BaSrNbTiO₆ (space group P4mm, No. 99) (1:1 superlattice) was studied in LDA (VWN), where its density of states within about 0.4 eV of the Fermi level equals 0.196 states/eV per atom.

Within PBEsol+DMFT at 600 K with U = 4.7 eV, J = 0.2 eV and a fixed double counting, CsTi₂AsTe₂ (space group P4/mmm, No. 123) (u: 4.7, j: 0.2, double counting: fixed, kelvin: 600) is found to have a magnetic ions' share of the states at the poorer edge of the gap by DMFT, taken as 0 if there is no gap or a wide band sets it of 0.0 %.

In the lab, HgIn2Te4 (I-4) shows a volume of 33.81 Å³/atom (diffraction). Within HSEsol, HgIn₂Te₄ (mercury indium telluride) (space group I4̄2m, No. 121) is found to have a volume of 34.2 Å³/atom.

Np₂Se₅ (neptunium selenide) (space group P4₂/nmc, No. 137) was studied in DFT-r2SCAN, where its density equals 8.77 g/cm³, its energy above competing phases equals 1 meV/atom, its cohesive energy equals 4.49 eV/atom and its states at Fermi level equals 0.67 per eV per atom.

K₃GaP₂ (potassium gallium phosphide) (space group Ibam, No. 72) was studied in DFT-r2SCAN, where its volume equals 29.2 Å³/atom.

In the lab, unstrained LiI (Fm-3m) shows a density of 4.06 g/cm³ (activated scintillator). Within DFT-PBEsol, NaCl-type lithium iodide (uniaxial strain ε = -1% along [001]) is found to have a density of 4.351 g/cm³, a mean distance to the nearest neighbour of 2.921 Å, a shortest distance from I to its first shell of neighbours of 2.921 Å, a longest distance from I to its first shell of neighbours of 2.957 Å and a mean transverse strain of 0.233 %.

Within anisotropic Eliashberg theory in r2SCAN, Ag₅Ge (silver germanide) (space group R32, No. 155) is found to have a superconducting temperature by anisotropic Eliashberg theory in r2SCAN of 1.3 K.

Within DFT-r2SCAN, Nb5Si3B (space group P63/mcm) is found to have a phonon-limited resistivity at 300 K along the best direction of 34.85 μΩ cm.

NiZrF₆ (nickel zirconium fluoride) (space group Fm3̄m, No. 225) was studied in r2SCAN+U, where its volume equals 16.1 Å³/atom.

Experiment gives CdS (phase not stated) at ambient pressure a linear thermal expansion coefficient of 4.2 10⁻⁶/K (polycrystal, 300 K, pressed). zinc-blende CdS (space group F-43m) (at 2 GPa) was studied in DFT-PBEsol (remark: doubtful), where its mean linear thermal expansion coefficient at 300 K equals 1.012 10⁻⁶/K.

Within DFT-r2SCAN, VIrGe (space group F-43m) is found to have an energy of formation of -0.56 eV/atom.

KNi₂S₂ (potassium nickel sulfide) (space group I4/mmm, No. 139) was studied in DFT-r2SCAN (remark: the magnetic order is undecided), where its largest atomic moment equals 1.10 μB, its magnetisation equals 0.36 T, its size of the spin polarisation at Fermi level equals 39 % and its lead of parallel spins over the best other order equals 0.0 meV per magnetic atom.

MnRu₄Si₃ (manganese ruthenium silicide) (space group P4/mmm, No. 123) was studied in DFT-PBE, where its density equals 8.84 g/cm³, its cohesive energy equals 6.11 eV/atom and its states at Fermi level equals 0.43 per eV per atom.

Within DFT-PBEsol, neutral Ga on the Al site (Ga_Al) in InGaAlSb₃ (indium gallium aluminum antimonide) (space group P3m1, No. 156) (24 atoms per supercell) is found to have a mean outward shift of the defect site's first shell of neighbours of -0.011 Å and a largest shift of a host atom of 0.013 Å.

Within DFT-r2SCAN, Li₅OCl₃ (space group P4/mmm, No. 123) is found to have a density of 2.06 g/cm³, an energy above competing phases of 17 meV/atom and a cohesive energy of 3.65 eV/atom.

A neutral Sb vacancy (V_Sb) in K₂SbNbO₆ (space group Pmm2, No. 25) (40-atom simulation cell, with respect to the elemental phases) was studied in r2SCAN+rVV10 (remark: doubtful: it includes the strain energy of another functional's geometry), where its defect formation energy equals 12.75 eV.

Within r2SCAN+rVV10, Be₉Te₆Se₂Br₂ (space group P222, No. 16) is found to have an energy of formation of -0.64 eV/atom.

A 2D slab of α-germanium selenide (space group Pnma, No. 62) (2 layers thick) was studied in rev-vdW-DF2, where its cleavage energy equals 0.50 J/m2.

Within r2SCAN0, Li₂HfF₆ (lithium hexafluorohafnate) (space group P3̄1m, No. 162) is found to have a net moment of 0.00 μB/atom.

Within r2SCAN+rVV10, Na₂LiPr₃Cl₁₂ (sodium lithium praseodymium chloride) (space group P1, No. 1) (remark: 4f levels left out) is found to have a calculated band gap of 4.91 eV.

LiLuO₂ (lithium lutetium oxide) (space group I4₁/amd, No. 141) was studied in rev-vdW-DF2, where its energy of formation equals -3.08 eV/atom.

intermetallic TiNbCo₄ (space group F4̄3m, No. 216) was studied in WC, where its calculated band gap equals 0.00 eV.

Within DFT-HSE06, NaBaSb (space group P-62m) is found to have a calculated least direct gap of 1.37 eV.

Within DFT-PBEsol, WIr2Ag (space group P4/mmm) is found to have a resistivity times mean free path, ρλ (mean over directions) of 6.173 10⁻¹⁶ Ω m², a resistivity times mean free path, ρλ (in the basal plane) of 5.437 10⁻¹⁶ Ω m², a resistivity times mean free path, ρλ (along c) of 8.464 10⁻¹⁶ Ω m², a Poisson's ratio (Hill average) of 0.310, a longitudinal speed of sound in a polycrystal of 4.625 km/s and a transverse speed of sound in a polycrystal of 2.428 km/s.

Within DFT-r2SCAN, Mg₃GaN (magnesium gallium nitride) (space group Pm3̄m, No. 221) is found to have a calculated band gap of 0.00 eV.

Within r2SCAN+rVV10, CsTl2SbF6 (space group R3) is found to have an energy of formation of -2.38 eV/atom.

In experiments on MoGe2 (Pnma), the volume is 15.65 Å³/atom (diffraction). β-molybdenum digermanide (space group I4/mmm, No. 139) was studied in DFT-r2SCAN, where its volume equals 15.0 Å³/atom.

monoclinic potassium chlorate was studied in DFT-r2SCAN, where its net moment equals 0.00 μB/atom.

Within r2SCAN+rVV10, Rb2PtTe2 (space group Immm) is found to have a density of 6.01 g/cm³, an energy above competing phases of -53 meV/atom and a cohesive energy of 3.50 eV/atom.

PrMoO₃ (praseodymium molybdenum oxide) (space group Pnma, No. 62) (transition: Néel) was studied in r2SCAN+U fit to orders, where its mean-field Néel temperature by the fit to orders equals 318 K, its Curie-Weiss temperature by the fit to orders equals -332 K, its magnon bandwidth by the fit to orders equals 55 meV and its magnon speed by the fit to orders equals 21.0 km/s.

Within revPBE, bcc molybdenum (uniaxial strain ε = +3% along [111]) is found to have a resistivity times mean free path, ρλ (in the basal plane) of 6.303 10⁻¹⁶ Ω m², a resistivity times mean free path, ρλ (along c) of 6.138 10⁻¹⁶ Ω m², an energy relative to the unstrained cell of 10.77 meV/atom and a uniaxial stress, positive in tension of 6.473 GPa.

Within r2SCAN+rVV10, NaSiBO4 (space group R3c) is found to have a density of 2.25 g/cm³, an energy above competing phases of 101 meV/atom and a cohesive energy of 6.04 eV/atom.